DFT results

crystal & space group & system & functional & remark & mean atomic volume [A^3/atom] & experimental value \\
\hline
Ba-Mg-Pd compound Ba$_3$Mg$_4$Pd$_4$ & Immm & - & r²SCAN & - & 25.4 & - \\
cesium niobium sulfide (CsNbS$_4$) & C2/c & - & r2SCAN+rVV10 & - & 32.4 & - \\
Nd$_3$Ga$_3$Ge$_2$O$_{10}$S$_3$ & P-62c & - & revPBE+D3 & - & 15.4 & - \\
Al4CO4 & Cmc21 & +1% uniaxial strain along [100] & HSE06 & - & 12.4 & unstrained Al4CO4 (Cmc21): volume 12.46 Å³/atom (diffraction) \\
Rb2N3 & Fdd2 & - & r2SCAN+rVV10 & - & 38.5 & - \\
SrZn3O4 & Pm-3m & - & HSE06 & - & 11.9 & - \\
hafnium zirconium nitride (Hf$_3$ZrN$_3$) & I-43m & - & r²SCAN & - & 13.4 & - \\
CaYbAsCl & R3m & - & r2SCAN+rVV10 & - & 25.1 & - \\
radium copper americium oxide (Ra$_2$CuAmO$_6$) & I4/mmm & - & r²SCAN & - & 15.2 & - \\
HfRh$_2$AsP & P3m1 & 3 + 3 superlattice & PET-OMat-S (machine-learned potential) & - & 16.6 & - \\
Mg-Ni-Cu compound Mg$_2$NiCu & Fm-3m & - & PBEsol & - & 14.3 & - \\
cesium indium iodide (CsIn$_4$I$_5$) & I4/m & - & r²SCAN & - & 45.9 & - \\
Cu2HgSnTe0.4S3.6 & I-42m & random alloy & r2SCAN+rVV10 & - & 21.8 & - \\
W-Ir-Pt compound W$_4$IrPt$_3$ & Fmm2 & +1.6% uniaxial strain along [010] & PET-OMat-S (machine-learned potential) & - & 15.6 & - \\
lithium phosphide (LiP$_5$) & Pna2$_1$ & - & r²SCAN & - & 19.3 & volume 18.74 Å³/atom (diffraction) \\
Y3Ir3Sn & Cmcm & - & PBEsol & - & 21.1 & - \\
strontium calcium zinc arsenide (SrCaZnAs$_2$) & Cmc2$_1$ & +1.6% biaxial strain in the (100) plane & HSE06 & - & 25.9 & - \\
manganese sulfide (MnS$_2$) & P-3m1 & +1.2% biaxial strain in the (0001) plane & rev-vdW-DF2 & - & 17.2 & unstrained MnS2 (Pa-3): volume 18.76 Å³/atom (diffraction) \\
lanthanum yttrium zirconium oxide (LaYZr$_2$O$_7$) & Imma & - & r²SCAN & - & 13.8 & - \\
Co-Ni compound CoNi$_3$ & Pmmm & - & r²SCAN & - & 10.6 & - \\
Yb-Ag-Ga compound YbAgGa$_2$ & Pnma & - & r²SCAN & - & 19.2 & - \\
Cd$_5$MnO$_4$(OH)$_7$F$_2$ & P3m1 & - & r2SCAN+rVV10 & - & 13.3 & - \\
Y4PdPt5 & C2/m & - & r²SCAN & - & 20.4 & - \\
Ca-Y compound CaY & R-3m & - & r²SCAN & - & 37.4 & - \\
YAg2Ga2 & I4/mmm & - & r²SCAN & - & 19.5 & - \\
sodium potassium selenide (NaKSe) & P4/nmm & - & HSE06 & - & 31.3 & NaKSe (Pnma): volume 28.00 Å³/atom (diffraction) \\
CClN & P4/nmm & - & r2SCAN+rVV10 & - & 19.9 & CClN (Pmmn): volume 21.63 Å³/atom (diffraction) \\
CaY2S4 & Pnma & - & r²SCAN & - & 23.8 & - \\
In$_2$PAs & Pmn2$_1$ & - & MS-B86bl & - & 27.6 & - \\
beta-O & - & +1% biaxial strain in the (0001) plane & rVV10 & doubtful: two programs disagree under rVV10 & 18.0 & - \\
Cs2LiGaF6 & P-3m1 & - & r²SCAN & - & 17.0 & volume 17.20 Å³/atom (diffraction) \\
V-W-Mo compound VW$_2$Mo$_2$ & C2/m & - & r²SCAN & - & 15.3 & - \\